| Formula | Symmetry | System | Method | Remark | Computed band gap [eV] | observed |
|---|---|---|---|---|---|---|
| AuLa2LiO2Te2 | #115 | +1.5% biaxial strain in the (001) plane, other dimensions held | HISS | - | 2.35 | - |
| MoLiCl6 | #148 | - | PBEsol+SOC | - | 0.00 | - |
| VH4O2Cl2 | C2/m | - | HSE06 hybrid DFT | not the ground state | 3.79 | - |
| GaMnInF6 | #149 | +1.5% biaxial strain in the (0001) plane | r2SCAN+rVV10 | - | 3.00 | - |
| SnIn2CaO6 | #146 | -0.75% biaxial strain in the (10-10) plane | HSE06 hybrid DFT | - | 3.39 | - |
| Ba2CuTeO6 | I4/mmm | - | r2SCANh | - | 2.40 | - |
| C5H4NO3PSn | #14 | - | HSE06 hybrid DFT | - | 3.89 | - |
| YF3 | #194 | - | HSE06 hybrid DFT | - | 9.86 | - |
| Sc4CSb2 | #139 | - | r2SCAN meta-GGA | - | 0.00 | - |
| GaBP2 | P-4m2 | +0.5% uniaxial strain along [001] | DFT (PBEsol) | - | 0.19 | - |
| NbON | #12 | - | HSE06 hybrid DFT | - | 2.84 | NbON (P21/c): optical gap = 2.1 eV (at an unstated temperature, on a film) |
| NbZrSr2O6 | #123 | - | HSE06 hybrid DFT | - | 0.00 | - |
| Pd6ZrSr | #123 | - | r2SCAN meta-GGA | - | 0.00 | - |
| ZrTeSe4 | #10 | - | HSE06 hybrid DFT | - | 1.14 | - |
| NaTlCeCl6 | P-31c | - | r2SCAN+rVV10 | - | 0.96 | - |
| AlPt2 | #225 | - | HISS | - | 0.00 | - |
| AgBiS2 | R-3m | - | r2SCAN meta-GGA | - | 0.79 | AgBiS2 (alloy, Fm-3m): band gap = 0.79 eV (photothermal deflection spectroscopy) |
| Ba2Fe2OS2F2 | I4/mmm | - | r2SCAN meta-GGA | - | 0.73 | - |
| InAgFr2Cl6 | #225 | - | HISS | - | 3.11 | - |
| Ti2TaHfSe8 | #12 | - | rev-vdW-DF2 | - | 0.00 | - |
| InCsCl2 | #166 | on the lattice of CsInBr2 | HSE06 hybrid DFT | - | 3.87 | - |
| BeSrO2 | #152 | - | r2SCAN meta-GGA | - | 5.27 | - |
| C28H24O4S4 | P-1 | - | r2SCAN+rVV10 | - | 3.17 | - |
| cubic perovskite AlYO3 | - | - | HSE06 hybrid DFT | - | 4.40 | - |
| alpha-LiNH2 | #82 | - | GW (G0W0 from r2SCAN) | - | 6.62 | - |
| Na2CoSn5 | C2 | - | DFT (PBEsol) | - | 0.00 | - |
| (InxLu1−x)2O3 (x = 0.104) | #206 | randomly mixed alloy | HSE06 hybrid DFT | - | 4.88 | - |
| Ir2RuCr | #123 | on the lattice of NbRuIr2 | HSE06 hybrid DFT | doubtful | 0.00 | - |
| BiLa2NF | #119 | - | r2SCAN meta-GGA | - | 0.00 | - |
| C8H8O2Se2 | #2 | - | r2SCAN+D3(BJ) | - | 1.13 | - |
| CaBeF4 | I41/a | +1.8% shear strain between [110] and [001] | PBE0 | - | 11.13 | - |
| Ba2TiGe2O8 | P4bm | - | HSE06 hybrid DFT | - | 5.61 | - |